Compound & Symmetry & Case & Functional & Volume [Å³/atom] & experiment \\
\hline
Cr$_{3}$N & P6$_{3}$22, hexagonal & - & DFT-PBEsol & 10 & - \\
vanadium(II) oxide & P-6m2, hexagonal & - & r2SCAN+U & 10 & VO (Fm-3m): volume 8.74 Å³/atom (diffraction) \\
Y$_{2}$BeB$_{3}$ & Pmm2, orthorhombic & - & DFT-r2SCAN & 13 & - \\
D022 VAl3 & I4/mmm & - & PW91 & 15 & - \\
gold & - & (001)-plane biaxial strain: -1% & DFT-PBE & 18 & unstrained Au (Fm-3m): volume 16.96 Å³/atom (diffraction) \\
vacancy-ordered double perovskite rubidium hexabromotellurate(IV) & - & - & DFT-PBE & 38 & - \\
CsBiSb & C2/m, monoclinic & - & r2SCAN+rVV10 & 45 & - \\
AlB2-type yttrium diboride & P6/mmm, hexagonal & - & PET-MAD-S 1.6 (machine-learned potential) & 12 & volume 12.12 Å³/atom (diffraction) \\